Compound  Space group  Case  lab value  Functional  Remark  Result
CsSiH  P21/m  -  -  DFT (PBEsol)  doubtful  total (electronic + ionic) dielectric constant 10.8
Ag2MnSbSe4  Pmn2_1, No. 31  -  -  r2SCAN+rVV10  -  stiffness matrix element C11 59.2 GPa; stiffness matrix element C12 46.9 GPa; stiffness matrix element C13 42.7 GPa; stiffness matrix element C22 50.5 GPa; stiffness matrix element C23 32.7 GPa; stiffness matrix element C33 57.6 GPa
intermetallic Ti2Pd2InGa  P-6m2, No. 187  -  -  r2SCAN meta-GGA  -  G-modulus 49.1 GPa; Young modulus 132 GPa; transverse contraction ratio 0.34; density ρ 8.34 g/cm3; modulus of hydrostatic compression 134 GPa; universal anisotropy factor A_U 0.66
NbW5Mo4  P4/mmm  -  -  r2SCAN meta-GGA  -  volume-specific absorption cross-section σ_abs/V of a small sphere in H₂O (400–700 nm) 10 μm²/μm³; volume-specific absorption cross-section σ_abs/V of a small sphere in H₂O (700–1350 nm) 4.4 μm²/μm³
K3CaHP2O8  C2/m, No. 12  p-type carriers  -  r2SCAN + spin-orbit coupling  -  (S²σ/τ)_max at T = 300 K 8.8 ×10¹⁰ W/(m K² s); (S²σ/τ)_max at T = 600 K 18 ×10¹⁰ W/(m K² s); (S²σ/τ)_max at T = 900 K 21 ×10¹⁰ W/(m K² s)
C4H5N3Se  P-1, No. 2  -  -  HSE06+D3(BJ)  -  m_e* 1.75 mₑ
TlNpTaO6  Imma  -  -  r2SCAN+U  -  E_hull 58 meV atom⁻¹; density ρ 7.72 g/cm3
SrMg2(AsO4)2  P-1  at 600 K  -  r2SCAN meta-GGA  -  lattice contribution to the thermal conductivity along a within one grain of size 100 nm 1.8 W/m-K; κ_L ∥ b (within one 100 nm grain) 1.3 W/m-K; c-axis lattice thermal conductivity of a single 100 nm grain 1.4 W/m-K
rock salt TbN  -  -  bulk modulus = 176 GPa (high-pressure X-ray powder diffraction to 43 GPa)  r2SCAN meta-GGA  -  K_0 171 GPa
Cs3Ag2Cl2F5  I4/mmm  -  -  HSE06 hybrid DFT  -  calculated E_g (direct) 1.43 eV
manganese platinum arsenide Mn5PtAs2  C2, No. 5  -  -  r2SCAN+rVV10  -  density ρ 8.33 g/cm3; formation energy ΔE_cp relative to the most competing phases 110 meV atom⁻¹; cohesive energy 4.06 eV atom⁻¹; density of states at the Fermi level 0.43 per eV per atom
strontium niobium oxide Sr4Nb2O9  P6_3/m, No. 176  p-type carriers  -  HSE06 + spin-orbit coupling  -  thermopower S with 1e+18 carriers/cm³ at 600 K 795 μV K⁻¹; thermopower S with 1e+19 carriers/cm³ at 600 K 597 μV K⁻¹; thermopower S with 1e+20 carriers/cm³ at 600 K 398 μV K⁻¹; thermopower S with 1e+21 carriers/cm³ at 600 K 198 μV K⁻¹
strontium aluminum arsenide SrAlAs  Pnma, No. 62  -  -  r2SCAN+rVV10  -  4d-projected local density of states at the Fermi level per eV per strontium atom 0.054; 3p-projected local density of states at the Fermi level per eV per aluminum atom 0.095; 4s-projected local density of states at the Fermi level per eV per arsenic atom 0.007; 4p-projected local density of states at the Fermi level per eV per arsenic atom 0.035
lanthanum aluminum oxide La3AlO6  Cmc2_1, No. 36  -  -  r2SCAN with HSE06 band edges  -  Fermi-level limit for hole doping measured upward from the top of the valence band 1.05 eV
tantalum aluminum zirconium hafnium oxide glass (Al/(Ta+Al+Zr+Hf) = 0.23, Zr/(Ta+Al+Zr+Hf) = 0.18, Hf/(Ta+Al+Zr+Hf) = 0.16)  -  -  -  r2SCAN+rVV10  a learned potential made the glass  specific heat capacity in the harmonic approximation at 100 K 0.137 J g⁻¹ K⁻¹; specific heat capacity in the harmonic approximation at 150 K 0.208 J g⁻¹ K⁻¹; specific heat capacity in the harmonic approximation at 200 K 0.266 J g⁻¹ K⁻¹; specific heat capacity in the harmonic approximation at 250 K 0.311 J g⁻¹ K⁻¹; specific heat capacity in the harmonic approximation at 300 K 0.344 J g⁻¹ K⁻¹; specific heat capacity in the harmonic approximation at 400 K 0.389 J g⁻¹ K⁻¹
RaPdPoO6  P312  -  -  r2SCAN + spin-orbit coupling  -  valence-band spin splitting Δ_v 92 meV; energy separation of the spin-split conduction bands 57 meV
lanthanum thallium sulfide LaTlS2  R-3m, No. 166  P2/m ordering, 50% unlike pairs  -  RPA@r2SCAN  -  ΔE vs. R-3m order 0.123 meV atom⁻¹
intermetallic TiRh4Zn2Sn  P4/mmm, No. 123  -  -  r2SCAN meta-GGA  -  DOS at the Fermi level (SOC included) 0.29 per eV per atom
SnSbTeSe2  P21/m  -  -  r2SCAN+rVV10  -  stiffness matrix element C46 1.1 GPa
ordered MgSe0.2Te0.8  I-4m2, No. 119  in the unit cell of Mg5STe4  -  DFT (PBEsol)  -  softest optical mode frequency at q = 0 (negative if unstable) 35.61 cm-1; mean clamped-ion dielectric constant 5.514; n_∞ (orientational average) 2.348; birefringence (n_e − n_o) 0.001
actinium aluminum molybdenum oxide Ac3Al2MoO9  P-3m1, No. 164  -  -  r2SCAN+U  -  cell volume per atom 12.3 Å^3/atom
β-Mg2P2O7  -  magnesium self-interstitial (Mg_i), in the growth environment that most promotes this defect  -  r2SCAN with HSE06 band edges  further charges may be stable  ΔE_f(q = +2) with the Fermi energy at the VBM -4.70 eV; ΔE_f(q = 0) with the Fermi energy at the VBM 5.18 eV
K5CuO2S  P4/mmm, No. 123  -  -  r2SCAN+rVV10  -  formation energy from the elements -1.23 eV atom⁻¹
cesium lithium titanium selenide Cs2Li2TiSe4  C222, No. 21  -  -  r2SCAN+rVV10  -  E_hull 0.0 meV atom⁻¹; cohesive energy 3.79 eV atom⁻¹; density ρ 3.99 g/cm3
yttrium manganese silicide YMn9Si2  I4_1/amd, No. 141  -  -  r2SCAN meta-GGA  -  Y local moment -0.05 μB
ilmenite-type MgGeO3  R-3, No. 148  -  -  rigid-ion Morse (force field)  -  softest optical mode frequency at q = 0 (negative if unstable) 201.7 cm-1
silver copper palladium chloride AgCu2PdCl8  P2/m, No. 10  -  -  HSE06 hybrid DFT  -  maximum absolute local magnetic moment on Cu (atomic-sphere integration) 0.64 μB; maximum absolute local magnetic moment on Ag (atomic-sphere integration) 0.41 μB; maximum absolute local magnetic moment on Cl (atomic-sphere integration) 0.15 μB
Eu3Fe5O12 garnet  -  -  C44 = 76.2 GPa (garnet)  DFT (PBEsol)  -  elastic stiffness c33 212 GPa; elastic stiffness c44 57.3 GPa; elastic stiffness c66 57.3 GPa
Bi3O4F  P2/c, No. 13  p-type carriers  -  HSE06 + spin-orbit coupling  -  thermopower S with 1e+18 carriers/cm³ at 900 K 714 μV K⁻¹; thermopower S with 1e+19 carriers/cm³ at 900 K 516 μV K⁻¹; thermopower S with 1e+20 carriers/cm³ at 900 K 318 μV K⁻¹; thermopower S with 1e+21 carriers/cm³ at 900 K 124 μV K⁻¹
scandium nickel tantalum oxide ScNi2TaO6  R3, No. 146  -  -  DFT (PBEsol)  -  softest optical mode frequency at q = 0 (negative if unstable) 150.8 cm-1
Sr6RhGa2  P-62m  -  -  r2SCAN meta-GGA  -  mean atoms-in-molecules (AIM) charge on Sr 1.15 e; mean atoms-in-molecules (AIM) charge on Rh -2.51 e; mean atoms-in-molecules (AIM) charge on Ga -2.19 e
niobium titanium oxide glass (Ti/(Nb+Ti) = 0.41)  -  -  -  r2SCAN meta-GGA  a learned potential made the glass  zero-frequency dielectric constant 27.196